First-principles data

tetragonal InAlSb$_2$ in P$\bar{4}$m2, tetragonal, C$_{Sb}$, growth conditions giving the lowest defect formation energy | r2SCAN+rVV10 with HSE06 band edges | formation energy with the Fermi level at midgap 2.15 eV
Fm-3m RbI(100) on Fm-3m CaO(100) | r2SCAN+rVV10 | separation work 0.254 J m⁻² | minimum distance across the interface d$_{min}$ 3.35 Å | interface dipole 0.0617 eV
CaMg2As2 in P-3m1, at 300 K | DFT (r2SCAN) | cubic force at classical thermal amplitudes (% of harmonic) 18 | Γ$_{4ph}$ as a percentage of Γ$_{total}$ for heat-carrying phonons 7 | wave-like tunneling share of κ$_L$ in percent 1
yttrium gallium garnet (Y$_3$Ga$_5$O$_{12}$) | r2SCAN, at 300 K with vibrations | r2SCAN volume at room temperature including vibrational effects 11.70 Å^3/atom [expt.: volume = 11.55 Å³/atom (diffraction)]
tetragonal FrEu$_2$Cr$_2$F$_{11}$ in I4/mmm, tetragonal | hybrid DFT (HSE06) | calculated minimum direct band gap 3.01 eV
Gd2NpN4 in Pbam | r2SCAN shifted to the HSE06 gap | refractive index n$_a$ at 589 nm 2.91 | refractive index at 589 nm for light polarized along b 2.95 | RI at 589 nm (along c) 2.93
BiAs2GaSe2Te4 in Pm | r2SCAN+rVV10 | mean distance d$_{avg}$ of the 6 nearest atoms from the Ga site 2.932 Å
tetragonal MoAlSb in I4mm, tetragonal | r2SCAN+SOC | cell volume per atom 17 Å^3/atom